Simulation summary

YMnCrO5 (P21/c) by r2SCAN+U shifted to the HSE06 gap -> refractive index at 589 nm nearly normal to the ab plane 2.46, refractive index nb at 589 nm 2.46, refractive index n at 7° from [100] (λ = 589 nm) 3.37
PdAs2O6 (Pmna) by r2SCAN -> Fröhlich coupling constant α for electrons 2.47, polaron binding energy for electrons 175 meV, conduction-band polaron mass 4.1 m_e, ⟨ħω_LO⟩ 69 meV
LaAuSb2 (P4/nmm) by r2SCAN+D4 -> cell parameter a 4.438 Å, lattice parameter c 10.624 Å [experiment: a = 4.434, c = 10.472 Å (tetragonal ZrCuSi2 type, powder XRD)]
Nb2Ir2InSb(001) (I-42d), terminated by 2 Ir, with Nb2InSb beneath, from the bulk band edges by r2SCAN -> surface ionization energy 4.69 eV
La2Ir5B4 (Fmmm) by r2SCAN -> per-atom electron population of the occupied B(2p) states 2.5, boron 2p band centre (filled states only, Fermi level at zero) -4.90 eV
K2ZnGe2O6 (C2221) by r2SCAN -> maximum zone-center phonon frequency without the nonanalytic correction 860 cm-1, relative contribution of the most intense infrared peak in the range 770–1250 cm⁻¹ to the total intensity of the whole spectrum 12 %, IIR of the most intense line in the range 770–1250 cm⁻¹ 599 km/mol per formula unit, summed intensity of all IR-active modes within 770–1250 cm⁻¹ per unit volume 4.91 km/mol per Å³, strongest IR peak position (770–1250 cm⁻¹) 774 cm-1
CsK5Ru2O9 (Pnma) by r2SCAN shifted to the HSE06 gap -> calculated optical absorption onset relative to Eg 0.01 eV, photon energy hν at the 10 per micron onset of direct absorption 3.60 eV, coefficient of direct absorption for 589 nm light 6.0 per μm, photovoltaic efficiency limit of a 0.5 μm film from direct optical transitions 7.9 %
Ta3Nb4N7 (I4/mmm), Bi_Nb center (site 1 of 2), Bi doping level: 12.5% by HSE06 -> average DOS within approximately ±0.4 eV of the Fermi level 0.295 states/eV per atom
GaAl4N2As3 (I-4m2) by LAK -> ΔHf -0.56 eV/atom
HfGeSe (P4/nmm) by HSE06 -> calculated energy gap including spin-orbit interaction 0.00 eV
NbRh3In2 (P4/mmm) by r2SCAN -> Fermi-level DOS projected onto Nb 4d orbitals (per eV per Nb atom) 1.24, Fermi-level DOS projected onto Rh 4d orbitals (per eV per Rh atom) 0.46, Fermi-level DOS projected onto In 5s orbitals (per eV per In atom) 0.020, Fermi-level DOS projected onto In 5p orbitals (per eV per In atom) 0.12
Sc2V4O9 (P2/c) by r2SCAN+U -> vibrational contribution to the free energy at 50 K 70 meV per atom, vibrational contribution to the free energy at 100 K 69 meV per atom, vibrational contribution to the free energy at 200 K 63 meV per atom, vibrational contribution to the free energy at 298 K 50 meV per atom, vibrational contribution to the free energy at 600 K -25 meV per atom, vibrational contribution to the free energy at 1000 K -180 meV per atom
CaF2 (Fm-3m) by B3LYP -> rigidity modulus μ of the isotropic aggregate 41.1 GPa, E (polycrystalline average) 106 GPa, isotropic Poisson's ratio 0.286, elastic stiffness constant C11 162 GPa, elastic stiffness constant C12 42.4 GPa, elastic stiffness constant C13 42.4 GPa [experiment: shear modulus 42 GPa (cubic, 293 K, polycrystal average from single-crystal data), Young's modulus 108 GPa (polycrystal), Poisson's ratio 0.284 (273.1 K, Hill average of single-crystal constants), C11 171.2 GPa, C12 44.8 GPa (fluorite, single crystal, 298 K)]
cubic HoTl(110)/cubic RuAl(110) by r2SCAN+rVV10 -> work of separation per unit area 3.24 J/m2, shortest interfacial contact distance 2.72 Å, contact potential difference (CPD) -0.98 eV
NbBr5 (P-1), on the r2SCAN+rVV10 structure by HSE06 -> calculated band gap Eg 2.41 eV [experiment: NbBr5 (phase not stated): band gap 2.0 eV]
KBeInCl4 (P21/m) by r2SCAN+rVV10 shifted to the HSE06 gap -> refractive index at 589 nm nearly normal to the bc plane 1.86, refractive index nb at 589 nm 1.89, n (λ = 589 nm, E at 5° to c) 1.89